Simulation summary

1. CaFe2Si2 in I4/mmm, -1% uniaxial strain along [100]: PBEsol+DMFT electronic specific heat coefficient 44.955 mJ/(mol K²)
2. Ti4MoWP4 in P4/m: PBEsol+DMFT electronic specific heat coefficient 16.37 mJ/(mol K²)
3. TiCu2Al in P63/mmc, +0.75% biaxial strain in the (0001) plane: PBEsol+DMFT electronic specific heat coefficient 4.580 mJ/(mol K²)
4. FeRhCaAs₂ in F222, orthorhombic: PBEsol+DMFT electronic specific heat coefficient 13.095 mJ/(mol K²)
5. CuNiCo₂ in P2₁/m, monoclinic, uniaxial strain ε = +1.5% along [100]: PBEsol+DMFT electronic specific heat coefficient 76.56 mJ/(mol K²)
6. SnTi₂S₅Se in P3m1, trigonal: PBEsol+DMFT electronic specific heat coefficient 0.846 mJ/(mol K²)
7. L12 PtNi3 in Pm-3m, +1% biaxial strain in the (111) plane: PBEsol+DMFT electronic specific heat coefficient 39.836 mJ/(mol K²)
8. Co2AuCuSn4 in P-3m1: PBEsol+DMFT electronic specific heat coefficient 15.296 mJ/(mol K²)
9. PdSe in Fm-3m: PBEsol+DMFT electronic specific heat coefficient 2.994 mJ/(mol K²)
10. AlFeOsTi in F-43m, cubic, under biaxial strain of +3.6% in the (001) plane, other dimensions fixed: PBEsol+DMFT electronic specific heat coefficient 16.248 mJ/(mol K²)
11. Co₂Si in Fm-3m, cubic: PBEsol+DMFT electronic specific heat coefficient 16.923 mJ/(mol K²)
12. NiFeGe in P6₃/mmc, hexagonal: PBEsol+DMFT (remark: not the ground state) electronic specific heat coefficient 65.31 mJ/(mol K²)
13. V₂WC₂Si in P6₃/mmc, hexagonal: PBEsol+DMFT electronic specific heat coefficient 11.712 mJ/(mol K²)
14. AgMoCl₆ in R-3, rhombohedral, ε = +2% along [1-100], all other strain components zero: PBEsol+DMFT electronic specific heat coefficient 42.752 mJ/(mol K²)
15. Al₂Ru₃W in P4/mmm, tetragonal: PBEsol+DMFT electronic specific heat coefficient 8.634 mJ/(mol K²)
16. Ag₂PdI₆ in P-31m, trigonal: PBEsol+DMFT electronic specific heat coefficient 9.918 mJ/(mol K²)
17. Ni₂MgCa₂ in Immm, orthorhombic: PBEsol+DMFT electronic specific heat coefficient 6.830 mJ/(mol K²)
18. PdTe2 in P-3m1: PBEsol+DMFT electronic specific heat coefficient 3.549 mJ/(mol K²) [measured: Sommerfeld coefficient 6 mJ/(mol K²) (from 0.4 to 3 K, from the normal state's heat capacity, on a single crystal)]
19. CoTe₂(100) surface in C2/m, monoclinic, film 9.6 angstroms in thickness: PBEsol+DMFT electronic specific heat coefficient 6.990 mJ/(mol K²)
20. TiZrHf₂N₄ in Pmm2, orthorhombic: PBEsol+DMFT electronic specific heat coefficient 7.232 mJ/(mol K²)
21. VMo₃Se₅Te₃ in Pm, monoclinic: PBEsol+DMFT electronic specific heat coefficient 10.94 mJ/(mol K²)
22. VNi8 in I4/mmm, (101) surface, 9.4 Å film: PBEsol+DMFT electronic specific heat coefficient 76.716 mJ/(mol K²)
23. Ti2Zr2N in P4/mmm: PBEsol+DMFT electronic specific heat coefficient 13.295 mJ/(mol K²)
24. Mo₂WS₂Te₄ in P3m1, trigonal, uniaxial strain ε = -1% along [11-20]: PBEsol+DMFT electronic specific heat coefficient 1.359 mJ/(mol K²)
25. InNi₄Zr in F-43m, cubic: PBEsol+DMFT electronic specific heat coefficient 18.432 mJ/(mol K²)
26. Ir₃Mn in Pm-3m, cubic: PBEsol+DMFT electronic specific heat coefficient 24.480 mJ/(mol K²)
27. MoRbTeO₆ in P312, trigonal, uniaxial strain ε = +1% along [0001]: PBEsol+DMFT electronic specific heat coefficient 7.686 mJ/(mol K²)
28. cubic Laves phase Fe₂Hf: PBEsol+DMFT electronic specific heat coefficient 34.53 mJ/(mol K²)
29. RuTi₁₅ in Pm-3m, cubic: PBEsol+DMFT electronic specific heat coefficient 82.90 mJ/(mol K²)
30. CoTa₄P in P4/mcc, tetragonal: PBEsol+DMFT electronic specific heat coefficient 10.164 mJ/(mol K²)
31. A15 Cr₃Si: PBEsol+DMFT electronic specific heat coefficient 7.708 mJ/(mol K²)
32. NiHfAs2 in Pnma: PBEsol+DMFT electronic specific heat coefficient 4.920 mJ/(mol K²)